{"formula": "YMgRhPt", "sg": "F4̄3m, cubic", "xc": "r2SCAN", "remark": "elastically unstable", "mass per unit volume [g/cm^3]": 9.49}
{"formula": "Sr2Ag2AsPO8", "sg": "Amm2", "case": "-2% uniaxial strain along [010]", "xc": "r2SCAN", "lowest q = 0 optical phonon frequency ν_opt (minus sign if imaginary) [1/cm]": 27.09, "average high-frequency dielectric constant": 3.312, "mean long-wavelength refractive index": 1.820}
{"formula": "SrGa₄O₇", "sg": "C2/c, monoclinic", "xc": "r2SCAN", "V/N [Å3/atom]": 14.2, "experiment": "volume = 14.11 Å³/atom (diffraction)"}
{"formula": "NiCo₂Al₃", "sg": "I4/mmm, tetragonal", "xc": "revTPSS", "mean density of states in a window of roughly ±0.4 eV centred on EF [states/eV per atom]": 0.447, "DOS spin polarization near EF [%]": 16.25, "maximum atom-resolved spin moment [μ_B]": 0.658}